Q: What does r2SCAN meta-GGA give for SnGe$_{2}$SiSe$_{4}$S$_{4}$ in P2, #3?
A: The atomic volume is 26.9 Å³/atom.

Q: What does r²SCAN+rVV10 give for C$_{10}$H$_{6}$CuN$_{4}$NiS$_{4}$ in P4$_{2}$/mmc, #131?
A: The largest sphere-integrated spin magnetic moment is 0.60 μ_B.

Q: What does DFT (PBEsol) give for Ru$_{4}$Hf$_{3}$Si (ruthenium hafnium silicide) in Im$\bar{3}$m, #229?
A: The atomic volume is 15.4 Å³/atom.

Q: What does PET-OMAD-S (machine-learned potential) give for the Y-Au-Ag-Al compound YAuAgAl in F$\bar{4}$3m, #216?
A: The atomic volume is 19.0 Å³/atom.

Q: What does HISS give for InSb$_{3}$S$_{2}$Te$_{4}$ in P1, #1?
A: The effective mass of electrons is 0.28 m_0.

Task: estimate the r²SCAN shifted to the HSE06 gap + spin-orbit coupling result for bismuth trifluoride (BiF$_{3}$) in Pnma, #62.
Answer: refractive index n (λ → ∞) 1.90, clamped-ion dielectric permittivity ε(∞) 3.61, index of refraction at 589 nm 1.94, Δn (long-wavelength limit) 0.004, birefringence Δn at 589 nm 0.004 and Abbe coefficient 32
In experiments on BiF3 (phase not stated), the refractive index is 1.74 (at 589 nm).

Task: estimate the HSE12s result for D019 InTi$_{3}$ in P6$_{3}$/mmc, #194.
Answer: lowest ω$_{opt}$(Γ) (< 0 if imaginary) 96.80 1/cm

Q: What does r²SCAN+U give for spinel ZnFe2O4 in Fd-3m?
A: The mean combined spin moment of each Fe atom and the polarization it induces is 5 μ_B.

Task: estimate the r2SCAN meta-GGA result for BaCuMnS3 in Cmcm (remark: has imaginary modes).
Answer: wavenumber of the most imaginary phonon mode -50 1/cm and high-frequency edge of the phonon DOS 320 1/cm

Task: estimate the HSE06 + spin-orbit coupling result for holes in the valence band of LaPdSb (lanthanum palladium antimonide) in P6$_{3}$/mmc, #194.
Answer: peak thermoelectric power factor per relaxation time at 300 K 1.6 ×10¹⁰ W/(m K² s), peak thermoelectric power factor per relaxation time at 600 K 4.3 ×10¹⁰ W/(m K² s) and peak thermoelectric power factor per relaxation time at 900 K 8.4 ×10¹⁰ W/(m K² s)

Q: What does r²SCAN with HSE06 band edges give for substitutional Li on the Sr site (LiSr) in SrSnP$_{2}$O$_{8}$ in C2/c, #15 (remark: further charges may be stable)?
A: The ZPL (e⁻ capture at q = 0) is 4.17 eV, the E$_{rel}$ (e⁻ capture at q = 0) is 1.45 eV, the mean phonon energy E$_{ph}$ for capture of an electron by the 0 charge state is 86 meV, the lower bound on the HR factor for electron capture at charge 0 is 16.9, the classical electron capture barrier for charge state 0 is 1.27 eV and the PL band maximum ħω_max for radiative capture of a CBM electron in charge state 0 is 2.72 eV.

Task: estimate the PBE0 result for CsCl-type strontium oxide.
Answer: computed VBM–CBM gap 5.06 eV
In the lab, SrO (Fm-3m) shows a band gap of 5.7 eV.

Q: What does r²SCAN+rVV10 give for orthorhombic Ba2AlPuS5 in #36?
A: The energy above the hull (EAH) is 34 meV/atom, the E$_{coh}$ is 5.11 eV/atom, the density ρ is 4.93 g/cm³ and the formation energy E$_{f}$ calculated with spin–orbit coupling (SOC) is -2.074 eV/atom.

Task: estimate the r²SCAN+U+rVV10 result for RaFe2I8 in P-1.
Answer: computed VBM–CBM gap 1.46 eV

Q: What does r2SCAN meta-GGA give for Ca2WO5 in C2 (at 600 K)?
A: The phonon frequency at 50% of cumulative κ$_{lat}$ (grain size 100 nm) is 67 1/cm and the phonon frequency at 90% of cumulative κ$_{lat}$ (grain size 100 nm) is 453 1/cm.

Task: estimate the r2SCAN meta-GGA result for SrIrF$_{5}$ (strontium iridium fluoride) in C2/c, #15.
Answer: density ρ 5.32 g/cm³

Q: What does r²SCAN+U give for TlCaPuBr$_{6}$ (thallium calcium plutonium bromide) in P$\bar{3}$1c, #163?
A: The Pu-projected spin moment magnitude from a calculation with spin-orbit coupling is 4.65 μ_B and the total spin moment M$_{spin}$ with spin–orbit coupling (SOC) is 4.86 μB per formula unit.

Q: What does r2SCAN meta-GGA give for Sr$_{3}$Pt$_{3}$Si (strontium platinum silicide) in C2/m, #12?
A: The Fermi-level DOS including spin-orbit effects is 0.39 per eV per atom.

Q: What does r²SCAN + spin-orbit coupling give for BeSiAsP in Cc, #9?
A: The ratio of electrical conductivity to relaxation time at 600 K without doping is 2.8e-05 ×10¹⁸ per Ω m s and the ratio of electrical conductivity to relaxation time at 900 K without doping is 0.0039 ×10¹⁸ per Ω m s.

Task: estimate the B3LYP result for Hg$_{5}$ZnTe$_{6}$ (mercury zinc telluride) in P3m1, #156.
Answer: computed largest eigenvalue gap in the neighborhood of the Fermi level 0.407 eV and computed HOMO-LUMO energy gap ΔE$_{HL}$ 0.407 eV

Task: estimate the DFT (PBEsol) result for VAsSiO in Pmma.
Answer: E$_{form}$ -0.75 eV/atom

Task: estimate the optB88-vdW result for the Mn-Ru-Al compound Mn$_{2}$RuAl$_{3}$ in P4/mmm, #123.
Answer: total magnetic moment per atom 0.75 μB per atom

Q: What does DFT (PBEsol) give for scandium disilicate (Sc$_{2}$Si$_{2}$O$_{7}$) in P2$_{1}$/c, #14 (keeping the Y$_{2}$Si$_{2}$O$_{7}$ lattice)?
A: The lowest ω$_{opt}$(Γ) (< 0 if imaginary) is 71.34 1/cm, the average high-frequency dielectric constant is 3.583 and the polarization-averaged long-wavelength refractive index is 1.893.
In experiments on unstrained Sc2Si2O7 (thortveitite, C2/m), the refractive index is 1.756 (single crystal, at 589 nm, least principal value).

Task: estimate the r2SCAN meta-GGA result for the Mo-Ni compound MoNi$_{7}$ in P$\bar{6}$m2, #187 (ε$_{biax}$ = +0.5% in the (0001) plane).
Answer: N(E) within ~0.2 eV of E$_{F}$ 1.099 states/eV per atom, strain energy per atom 0.778 meV/atom and average in-plane stress (σ$_{xx}$ + σ$_{yy}$)/2 (tensile > 0) 2.201 GPa